Simulation summary

Within r2SCAN+rVV10, ullmannite-type PdSbTe is found to have a density of 8.31 g/cm³, a cohesive energy of 3.63 eV/atom and a states at Fermi level of 0.435 per eV per atom.
Within r²SCAN, rhombohedral CsRhS2 (R-3m, No. 166) is found to have a calculated band gap of 1.26 eV.
A sheet of ZnGa2S4 (R-3m) (1 layer) was studied in r2SCAN+D3(BJ), where its cleavage energy equals 0.27 J/m².
Within PET-OMAD-S (machine-learned potential), cubic potassium (Im-3m, No. 229) is found to have an elastic constant C11 of 1.21 GPa, an elastic constant C12 of 6.14 GPa, an elastic constant C44 of 3.10 GPa and a highest zone-centre vibration of the computed cell of 84.67 cm⁻¹. In experiments on it, the C11 is 3.7 GPa (cubic, single crystal, 295 K), the C12 is 3.14 GPa (bcc, single crystal, 298 K) and the C44 is 1.88 GPa (single crystal).
orthorhombic Li2CoF4 (Cmmm, No. 65) was studied in GGA-PBE, where its density equals 3.20 g/cm³, its energy above competing phases equals 20 meV/atom and its cohesive energy equals 4.24 eV/atom.
rhombohedral YGa3O6 (R3, No. 146) was studied in GGA-PBEsol, where its static dielectric constant equals 16.5.
The (010) surface of Ga4AlAs5 (Cm) (8.2 Å film) was studied in HSE06@PBE, where its calculated band gap equals 1.68 eV. As measured, Al0.2Ga0.8As (alloy, F-43m) has a band gap of 1.7 eV (film, host layers of quantum well solar cell).
tetragonal LaNi2Si2 (I4/mmm, No. 139) was studied in r²SCAN, where its density of states within about 0.2 eV of the Fermi level equals 0.700 states/eV per atom.
rhombohedral Na2PtCl6 (R-3, No. 148) was studied in r2SCAN+rVV10, where its net magnetic moment equals 0.00 μB per atom.
Within r²SCAN, rhombohedral Ca3Sc2Ti3O12 (R3, No. 146) (remark: without LO-TO splitting) is found to have a highest zone-center phonon frequency of 746 cm⁻¹.
orthorhombic ZnBe2S3 (Imm2, No. 44) (temperature: 300, bands: hse06, carriers: holes, doping: 19) was studied in AMSET (r2SCAN's bands fitted to HSE06's, with spin-orbit coupling), where its mobility of holes at 300 K by AMSET equals 80 cm²/(V s), its mobility of holes at 300 K by AMSET along the second-best axis equals 58 cm²/(V s), its share of polar phonons in the pure crystal's scattering of holes at 300 K equals 90 %, its rate at which polar phonons scatter holes in the pure crystal at 300 K equals 32.2 per ps, its mobility with 10¹⁹ holes per cm³ at 300 K by AMSET equals 40 cm²/(V s) and its conductivity with 10¹⁹ holes per cm³ at 300 K by AMSET equals 64 S/cm.
Na2CaO2 (Cc) was studied in HSE, where its calculated least direct gap equals 4.05 eV.
Within r²SCAN, tetragonal Sr2MnIrGe2 (P-4m2, No. 115) is found to have a largest atomic moment of 3.36 μB, a magnetisation of 0.23 T, a size of the spin polarisation at Fermi level of 11 % and a lead of parallel spins over the best other order of 6 meV per magnetic atom.
Within vdW-DF-cx, rhombohedral AgGeBr3 (R3c, No. 161) is found to have a density of 5.13 g/cm³ and an energy above competing phases of 33 meV/atom.
C15 TaV2 (Fd-3m, No. 227) was studied in PW91, where its volume equals 15.2 Å³ per atom. Experimentally, TaV2 (Fd-3m) has a volume of 15.29 Å³/atom (diffraction).
Within r²SCAN, NbMnH7 (C2/c) is found to have a calculated least direct gap of 0.85 eV.
Within HSE, orthorhombic zinc selenite (Pnma, No. 62) is found to have a volume of 11.6 Å³ per atom. When ZnSeO3 (Pbca) is measured, the volume is 13.40 Å³/atom (diffraction).
Within HSE, trigonal W2Se7 (P3m1, No. 156) is found to have a calculated band gap of 1.45 eV.
cubic potassium hydride (Fm-3m, No. 225) was studied in LDA, where its volume equals 20.4 Å³ per atom. Measurements on it find a volume of 23.15 Å³/atom (diffraction).
rhombohedral NaInF2 (R-3m, No. 166) was studied in optB88-vdW, where its calculated band gap equals 0.00 eV.
Within r²SCAN, tetragonal ThZrF8 (P-42m, No. 111) is found to have a calculated band gap of 6.36 eV.
Within r²SCAN, tetragonal TiCo2Al5 (I4/mmm, No. 139) is found to have a density of 4.62 g/cm³, an energy above competing phases of 18 meV/atom, a cohesive energy of 4.48 eV/atom and a states at Fermi level of 0.47 per eV per atom.
Within r2SCAN+rVV10, orthorhombic Ag2CdTeI2 (Imm2, No. 44) is found to have a density of 5.65 g/cm³, an energy above competing phases of 76 meV/atom and a cohesive energy of 2.50 eV/atom.
Within GGA-PBE, hexagonal Co2Cu2InGa (P-6m2, No. 187) is found to have a calculated band gap of 0.00 eV.
monoclinic LiTiN3 (C2/m, No. 12) was studied in r²SCAN, where its formation energy equals -1.01 eV per atom.
Within r²SCAN, cubic HgSiO2 (Fd-3m, No. 227) is found to have a density of 8.00 g/cm³ and an energy above competing phases of 239 meV/atom.
Within r²SCAN, monoclinic NaMoO2 (C2/m, No. 12) is found to have a density of 5.62 g/cm³, an energy above competing phases of 133 meV/atom and a cohesive energy of 4.92 eV/atom.
Within r2SCAN+rVV10, ScI3 (R-3) is found to have a hole mass in the heaviest direction of 1.60 mₑ, a holes' distance to the next band at their edge of 0.02 eV, an electrons' least distance to the next band, among the states near their edge of 0.00 eV, a holes' least distance to the next band, among the states near their edge of 0.00 eV, a greatest mass of either carrier in any direction of 7.04 mₑ and a greater of the two carriers' density-of-states masses of 8.35 mₑ.
Within r²SCAN, cubic V6GaSi (Pm-3, No. 200) is found to have a density of 6.39 g/cm³, a cohesive energy of 4.81 eV/atom and a states at Fermi level of 1.01 per eV per atom.
Within optB88-vdW, cubic AgMgPdSn (F-43m, No. 216) is found to have a lowest optical phonon at the zone centre (negative if imaginary) of 78.40 cm⁻¹.
Within r²SCAN, tetragonal ZrNiSiAs (P4/nmm, No. 129) (remark: the magnetic order is undecided) is found to have a largest atomic moment of 0.39 μB, a magnetisation of 0.00 T, a size of the spin polarisation at Fermi level of 0.0 % and a lead of parallel spins over the best other order of 0.0 meV per magnetic atom.
Within r²SCAN, cubic Cs2KAgCl6 (Fm-3m, No. 225) is found to have a largest atomic moment of 0.63 μB, a magnetisation of 0.00 T and a lead of parallel spins over the best other order of -13 meV per magnetic atom.